ordered TiPtSn0.5Si0.5 [P-4m2, #115] / DFT (PBEsol) / transverse sound velocity v_t of the polycrystalline aggregate 2.635 km s⁻¹ / Debye temperature from elastic constants 335.3 K
xenotime O4PYb(101), top layer Yb, then 2 O / r2SCAN meta-GGA / surface energy 1.26 J/m^2
ordered Ba0.5Sr0.5Al2O4 [Imm2, #44] / r2SCAN meta-GGA / second-order elastic constant C11 153 GPa / second-order elastic constant C12 52.8 GPa / second-order elastic constant C13 45.0 GPa / second-order elastic constant C22 194 GPa / second-order elastic constant C23 68.7 GPa / second-order elastic constant C33 151 GPa
cubic perovskite O3SrTi, Cu_Sr defect / DD-RSH-CAM (remark: The perfect crystal gains by a distortion that a defect or a carrier set off in another calculation, so it is probably unstable at 0 K, and these numbers are for the undistorted form) / zero-phonon line energy E_ZPL for capture of a hole by the defect with charge -1 3.62 eV / reorganization energy for hole capture by the q = -1 defect 2.12 eV / average phonon energy ⟨ħω⟩ for hole trapping at a defect of charge -1 40 meV / classical energy barrier for hole capture by multiphonon emission at charge -1 0.27 eV / PL peak position for radiative hole capture by the -1 charge state 1.51 eV / emission linewidth at room temperature for hole capture by the -1 charge state 0.85 eV
BiLaNa2S3Te [Pm, #6], uniaxial [001] strain of +1% / DFT (PBEsol) / total energy per atom referenced to zero strain 0.437 meV per atom / uniaxial stress (+ tensile, − compressive) 0.537 GPa
Cl3CsMg [P6_3/mmc, #194] / r2SCAN+rVV10 / square root of the per-axis mean-square displacement (MSD) of Cs at 0 K 0.052 Å / square root of the per-axis mean-square displacement (MSD) of Mg at 0 K 0.061 Å / square root of the per-axis mean-square displacement (MSD) of Cl at 0 K 0.061 Å
IrSiSr [Cmce, #64] / r2SCAN meta-GGA / Drude plasma frequency 3.13 eV / root mean square (RMS) electron velocity on the Fermi surface 5.83 ×10⁵ m/s / ρ_0λ product 30.3 ×10⁻¹⁶ Ω m² / lowest free-carrier plasma energy 0.85 eV / max. plasma freq. 3.96 eV / ρλ along the most favorable axis 19.3 ×10⁻¹⁶ Ω m²
ordered LaPd2SbAs0.5P0.5 [P-4m2, #115], superlattice with a 1 + 1 repeat / DFT-LDA (remark: doubtful: it includes the strain energy of another functional's geometry) / formation energy from the elements -0.97 eV atom⁻¹
Fe8MnTa3 [R3m, #160] / r2SCAN+SOC / magnetocrystalline anisotropy K 2.35 MJ/m³ / magnetocrystalline anisotropy (MCA) 0.26 meV per magnetic atom / magnetocrystalline anisotropy field μ₀H_A 4.1 T / κ (magnetic hardness) 1.18 / upper bound on (BH)_max 420 kJ/m³ / μ₀M_spin 1.45 T
CaO5Se2 [C2/c, #15] / DFT (PBEsol) / formation energy from the elements -1.54 eV atom⁻¹
FeNiSb2Zr2 [I-42d, #122] / r2SCAN meta-GGA / bulk elastic modulus 141 GPa
Mn2ZrF8 [C2/m] / r2SCAN+SOC / magnetocrystalline anisotropy K 0.097 MJ/m³ / magnetocrystalline anisotropy (MCA) 0.044 meV per magnetic atom
Na2CuAlP2 [Ibam] / r2SCAN shifted to the HSE06 gap / calculated absorption onset energy minus bandgap 0.53 eV / photon energy hν at the 10 per micron onset of direct absorption 2.92 eV / α at 589 nm (direct transitions only) 0.00 per μm / ideal solar cell efficiency η (thickness L = 0.5 μm, direct absorption) 12.5 %
Ga4Al2P3As3 [P-4m2], +4.5% uniaxial strain along [100] / GFN1-xTB (tight binding) / volume per atom 23.0 Å^3/atom
NbO8V3 [Cm, #8] / r2SCAN+U shifted to the HSE06 gap / calculated absorption onset energy minus bandgap 0.06 eV / photon energy hν at the 10 per micron onset of direct absorption 2.31 eV / α at 589 nm (direct transitions only) 0.00 per μm / ideal solar cell efficiency η (thickness L = 0.5 μm, direct absorption) 15.8 %
Ge2IrY [Immm, #71] / r2SCAN meta-GGA / square root of the per-axis mean-square displacement (MSD) of Y at 0 K 0.040 Å / square root of the per-axis mean-square displacement (MSD) of Ir at 0 K 0.029 Å / square root of the per-axis mean-square displacement (MSD) of Ge at 0 K 0.040 Å
2H-CuAlO2 [P63/mmc] / RS-DDH / calculated energy band gap 3.64 eV
spinel S4Sc2Zn(100) / r2SCAN meta-GGA (remark: may be polar) / surface energy 0.80 J/m^2
GaNbTa [P6_3/mmc, #194] / DFT (PBEsol) / near-Fermi-level density of states (DOS, window half-width ≈ 0.4 eV) 0.729 states/eV per atom
C4SiTi6 [P6_3/mmc, #194] / r2SCAN meta-GGA / volume per atom 12.0 Å^3/atom
Be3Se4Zn [I-42m, #121], temperature: 300 / r2SCAN+rVV10 / κ_L along c at room temperature (r2SCAN-BTE) 25.72 W/(m·K)
Ti2Sn [P63/mmc] / PBEsol+DMFT at 600 K with a fixed double counting, paramagnetic / DMFT spectral gap in the paramagnetic state 0.0 eV
CdZnTe2 (100) [zincblende (110)]/SiC2N4 (100) heterostructure / r2SCAN+rVV10 with HSE06 band edges / valence band offset ΔE_v (positive if lower in SiC2N4) 1.53 eV / conduction band offset ΔE_c (positive if lower in SiC2N4) -2.50 eV
BaF6LiNi [C2, #5] / MACE-MPA-0 (machine-learned potential) (remark: doubtful) / volume per atom 15.5 Å^3/atom
MgO6Ta2 [Imm2, #44] / MACE-MPA-0 (machine-learned potential) / bulk elastic modulus 166 GPa [experiment: MgO6Ta2 (P42/mnm): bulk modulus 205.8 GPa (powder, high-pressure synchrotron X-ray diffraction)]
Hf3Co8Zn [R3m] / r2SCAN meta-GGA / principal EFG component V_zz at the Zn site -0.18 ×10²¹ V/m² / EFG asymmetry (Zn) 0.00 / magnitude of the Zn quadrupole coupling constant 0.522 MHz / Zn NQR frequency ν_NQR (highest line) 0.156 MHz
HfTiSb [P4/nmm] / r2SCAN meta-GGA / formation energy from the elements -0.59 eV atom⁻¹
F2O6P2Si [P-3, #147] / HSE06+BSE / E_b^exc of the direct-exciton ground state 1.411 eV / real part of the complex refractive index at 589 nm with excitonic effects 1.605
Al4CO4 [Cmc2_1, #36], 600 K / r2SCAN meta-GGA / median MFP of heat-carrying phonons 76 nm / median heat-carrier speed 4.6 km s⁻¹ / median lifetime of heat-carrying phonons 15 ps
CaCl12Cs4Sn3 [Im-3m, #229] / HSE06 hybrid DFT / bandgap calculated with spin–orbit coupling (SOC) 2.07 eV
LaRuSn2 [Cmcm, #63] / r2SCAN meta-GGA / worst-axis ρ_0λ 31.2 ×10⁻¹⁶ Ω m²
BaCaGaGeN [P2_1/m, #11] / r2SCAN meta-GGA / bulk modulus divided by modulus of rigidity 1.38 / longitudinal sound velocity 4.31 km s⁻¹ / transverse speed of sound 2.61 km s⁻¹ / mean sound speed 2.89 km s⁻¹ / characteristic Debye temperature Θ 301 K / minimal lattice thermal conductivity (k_min) 0.65 W/(m·K)